DFT results

rhombohedral LaFeO3 by r²SCAN+U -> calculated energy gap 2.8 eV
C2H5Li2NO6S (Pna2_1, No. 33) by r²SCAN+rVV10 -> mean atomic volume 9 Å³/atom [experiment: volume 9.25 Å³/atom (293 K, diffraction)]
SrZrO3 (R-3) by r2SCAN -> elastic tensor component C15 15.3 GPa
VZn3 (P4/mmm, No. 123) by r2SCAN -> elastic tensor component C11 170 GPa, elastic tensor component C12 44.2 GPa, elastic tensor component C13 87.0 GPa, elastic tensor component C33 175 GPa, elastic tensor component C44 98.9 GPa, elastic tensor component C66 79.4 GPa
Sc16O15 (R-3m, No. 166) by r2SCAN -> plasma frequency 3.52 eV, root-mean-square Fermi velocity 3.32 ×10⁵ m/s, resistivity–mean free path product (ρλ) 14.3 ×10⁻¹⁶ Ω m², lowest Drude plasma frequency 3.49 eV, maximum Drude plasma frequency 3.54 eV, resistivity–mean free path product along the best axis 14.0 ×10⁻¹⁶ Ω m²
baddeleyite-type HfO2, vacancy–Zr defect pair (V_Hf–Zr_Hf) by HSE06 (remark: Zr_Hf–v_Hf(-4) may not be converged; v_Hf(-4) may not be converged) -> pair binding energy ((Zr_Hf–V_Hf)⁴⁻ formed from Zr_Hf⁰ + V_Hf⁴⁻, positive = bound) 0.09 eV
Hf5CoRu4 (P4/mmm, No. 123) by r2SCAN -> calculated energy gap 0.0 eV
Sc4Te5Se (C2/m, No. 12), at 600 K by r²SCAN+rVV10 -> phonon frequency below which 50% of the heat is carried 40 cm^-1, phonon frequency below which 90% of the heat is carried 102 cm^-1
Pt (111)/fluorite-structured ThO2 (110) by r²SCAN+rVV10 (remark: this method failed a lab check: a work of adhesion's change between two substrates) -> interfacial cleavage energy 1.35 J m⁻², W_adh (upper limit 2 × metal surface energy) 1.35 J m⁻², equilibrium wetting angle θeq 111 degrees
Sr2PdIrO6 (C2/m, No. 12), at 600 K by r2SCAN -> phonon frequency below which 50% of the heat is carried 52 cm^-1, phonon frequency below which 90% of the heat is carried 153 cm^-1
Mg3TeO6 (R3, No. 146), Al atom occupying a Mg lattice site (Al_Mg), site 3a at 0 0 0 by HSE06 (remark: further charges may be stable) -> (1+/1-) transition level above the valence band 4.38 eV, (1+/1-) transition level below the conduction band 0.66 eV
RbLaSiSe4 (P2_1, No. 4) by r²SCAN+rVV10 -> electron effective mass m* 1.30 m0
Y3Mg2Cu3 (P6_3/mcm, No. 193) by r2SCAN -> net magnetic moment μ 0.0 μB per atom
pyrite-type ZnSe2 (Pa-3, No. 205), (110) surface plane, Se-terminated, with Zn (out of Zn2Se2) and Se beneath, from the bulk band edges by r2SCAN -> surface electron affinity 4.2 eV
Ba3Si4P6 (P2_1/m, No. 11), N atom occupying a P lattice site (N_P), site 4f at 0.29 0.0 0.18, in the growth that favours it most by r²SCAN with HSE06 band edges -> formation energy ΔEf with the Fermi level at the center of the bandgap 1.23 eV
CuCd2InS4 (I-42m, No. 121) by r2SCAN -> frequency ω of the strongest infrared-active mode 238 cm^-1, IR intensity of the most intense mode 1097 km/mol, sum of IR intensities 2115 km/mol, highest LO frequency of the IR-active modes 322 cm^-1
Ti2O(PO4)2 (P-1, No. 2), F atom occupying an O lattice site (F_O), site 2i at 0.25 1.0 0.11 by DD-RSH-CAM (remark: further charges may be stable) -> (1+/0) donor level above the valence band 4.49 eV
C8H24AlGe2P (P-1, No. 2) by r²SCAN+rVV10 -> hole effective mass mh* at 9° from [010] 3.1 m0, hole effective mass at 13° from the normal to the ab plane 12 m0
baddeleyite (ZrO2), Ga–Al defect pair (Ga_Zr–Al_Zr) by HSE06 (remark: the host may rearrange around Al_Zr–Ga_Zr(+2); the host may rearrange around Al_Zr(+1); the host may rearrange around Ga_Zr(+2)) -> pair binding energy (Fermi level at the host's own trapped hole's level, positive = bound) 1.56 eV
Sr3TeSe2 (Immm, No. 71), conduction electrons by r²SCAN + SOC -> maximum power factor per unit relaxation time (PF/τ) at room temperature 10 ×10¹⁰ W/(m K² s), maximum power factor per unit relaxation time (PF/τ) at 600 K 27 ×10¹⁰ W/(m K² s), maximum power factor per unit relaxation time (PF/τ) at 900 K 47 ×10¹⁰ W/(m K² s)
Pt9InSn2 (P4/mmm, No. 123) by r2SCAN -> Fermi-level DOS including spin-orbit effects 0.44 per eV per atom
GaN, Sn–In defect pair (Sn_Ga–In_Ga) by HSE06 -> pair binding energy ((In_Ga–Sn_Ga)¹⁺ formed from In_Ga⁰ + Sn_Ga¹⁺, positive = bound) -0.03 eV
Mn3Si (Pm-3n, No. 223) by r2SCAN -> elastic tensor component C11 226 GPa, elastic tensor component C12 8.2 GPa, elastic tensor component C44 75.8 GPa
C32H16Cl2N8Sn (P-1, No. 2) by r²SCAN+rVV10 -> mean atomic volume 11 Å³/atom
BiIn2SbTe6 (Cm), +4.5% shear strain between [100] and [010] by HSE06+D3(BJ) -> ΔE vs. the undeformed cell 2.805 meV atom⁻¹, shearing stress 0.646 GPa
C11H17F3N2O2 (P-1, No. 2) by r²SCAN+rVV10 -> electron effective mass m* 3.00 m0
Cu3MnSe2S2 (C2, No. 5) by r2SCAN -> shear modulus G 15.8 GPa, tensile modulus 44.1 GPa, transverse contraction ratio 0.40, D_calc 5.01 g/cm3, B 71.8 GPa, universal anisotropy 1.0
SrCO3 (C2/m, No. 12) by r2SCAN -> electron effective mass along the b axis 0.61 m0, effective mass of electrons at an angle of 5° to the normal of the ab plane 0.66 m0, electron effective mass at 5° from the a axis 1.0 m0
a-B61C21N18 (ρ = 2.033 g/cm³) by r²SCAN+rVV10 (remark: a learned potential made the glass) -> dielectric constant (electronic part) 7.89, εs 11.0
LiLa2FeO6 (R-3, No. 148), Bi atom occupying a Fe lattice site (Bi_Fe), 1 in 4 by r²SCAN+rVV10 (remark: not the ground state) -> calculated widest DOS gap near the Fermi level EF 1.369 eV, calculated energy gap between occupied and unoccupied states 1.369 eV
CaZnF4 (101) [I4_1/a]/CuSbS2 (001) [Pnma] junction by r²SCAN+rVV10 with HSE06 band edges -> barrier height for holes going from CaZnF4 to CuSbS2 -4.33 eV, barrier height for electrons going from CuSbS2 to CaZnF4 1.85 eV
BiSc3N2 (P6_3/mmc, No. 194) by r2SCAN -> 2p-projected electron count per N site in the occupied bands 4.2, occupied N 2p band center relative to the Fermi level -4.37 eV